DFT results

When zirconium palladium antimonide (Zr₂PdSb₃) in #115 is calculated with DFT (r2SCAN), the ΔH_f is -0.67 eV per atom.
We ran DFT (PBEsol) on In₂B₂O₄SeS in #8 and found that its ΔH_f is -1.60 eV per atom.
We ran r2SCAN+rVV10 on silver gold indium antimonide (AgAu₂InSb₂) in #63 and found that its ΔH_f is -0.03 eV per atom.
When intermetallic Hf₂MoCu in #123 is calculated with rev-vdW-DF2, the ΔH_f is -0.15 eV per atom.
When Pb₂ZnO₂Br₂ in #12 is calculated with MACE-MPA-0 (machine-learned potential) (remark: doubtful: it includes the strain energy of another functional's geometry), the ΔH_f is -1.27 eV per atom.
When Y15Bi4Mg5AsSe15 in P4/mmm is calculated with r2SCAN+rVV10, the ΔH_f is -1.60 eV per atom.
When Na2Mg2AsBi in P4mm is calculated with DFT (PBEsol), the ΔH_f is -0.50 eV per atom.
We ran PET-OMat-S (machine-learned potential) on intermetallic Ni₅Ag₃In₄ in #156 and found that its ΔH_f is 0.04 eV per atom.
When barium calcium magnesium antimonide (BaCaMg₄Sb₄) in #65 (1 + 1 superlattice) is calculated with DFT (r2SCAN), the ΔH_f is -0.79 eV per atom.
When Sn₃S₂SeTe₃ in #146 is calculated with rev-vdW-DF2, the ΔH_f is -0.21 eV per atom.
We ran r2SCAN+U on α-TiO and found that its ΔH_f is -2.60 eV per atom. Measurements on it find a formation enthalpy of -542.6 kJ/mol (298 K, Kubaschewski thermochemical tables).
We ran DFT (r2SCAN) on intermetallic Y₂RuZn₆ in #164 and found that its ΔH_f is -0.35 eV per atom.
When Ba4Ag3Ge20 in Pm-3n is calculated with PBE+D3, the ΔH_f is -0.29 eV per atom.
We ran PBEsol+D3 on cesium indium oxide (CsInO₂) in #166 and found that its ΔH_f is -1.72 eV per atom.
When scheelite-type CaMoO4 in I41/a is calculated with DFT (r2SCAN), the ΔH_f is -2.75 eV per atom. When it is measured, the formation enthalpy is -369.5 kcal/mol, or -2.671 eV/atom (298 K).
When La2InGe in Amm2 is calculated with DFT (r2SCAN), the ΔH_f is -0.80 eV per atom.
We ran DFT (r2SCAN) on rubidium calcium beryllium sulfide (Rb₂CaBe₂S₄) in #12 and found that its ΔH_f is -1.52 eV per atom.
We ran r2SCAN+rVV10 on CuIn5Se8 in P-42m and found that its ΔH_f is -0.63 eV per atom.
When Be2PN3 in Pnma is calculated with DFT (r2SCAN), the ΔH_f is -1.15 eV per atom.
When vysotskite (PdS) in #84 is calculated with r2SCANh, the ΔH_f is -0.52 eV per atom. As measured, PdS (P42/m) has a formation enthalpy of -18 kcal/mol (298 K).
We ran SOGGA on scandium indium telluride (ScIn₂Te₄) in #74 (remark: doubtful: it includes the strain energy of another functional's geometry) and found that its ΔH_f is -0.50 eV per atom.
We ran DFT (r2SCAN) on Li₄Tb₃SbS₈ in #166 and found that its ΔH_f is -1.77 eV per atom.
When K3AuGe4 in Pmmn is calculated with DFT (r2SCAN), the ΔH_f is -0.32 eV per atom.
When Mg2NiAu8 in Immm is calculated with DFT (r2SCAN), the ΔH_f is -0.22 eV per atom.
When aluminum indium selenide (AlInSe₂) in #123 (1 + 1 superlattice) is calculated with RPA@r2SCAN, the ΔH_f is -0.47 eV per atom.
We ran DFT (r2SCAN) on BiNbO4 in Cmc21 and found that its ΔH_f is -2.28 eV per atom.
We ran hybrid DFT (HSE06) on Mg₄InAsTe₄ in #36 and found that its ΔH_f is -0.87 eV per atom.
When palladium telluride (Pd₂Te) in #139 is calculated with DFT (r2SCAN), the ΔH_f is -0.24 eV per atom.
When CoGe(BO₃)₂ in #148 is calculated with r2SCAN+U, the ΔH_f is -2.18 eV per atom.
When CsVO3 in Pbcm is calculated with DFT (r2SCAN), the ΔH_f is -2.56 eV per atom.
When intermetallic Rh₂PdZn₉ in #123 is calculated with DFT (r2SCAN), the ΔH_f is -0.36 eV per atom.
When Pd₂N₂F₃ in #12 is calculated with r2SCAN+rVV10, the ΔH_f is -0.77 eV per atom.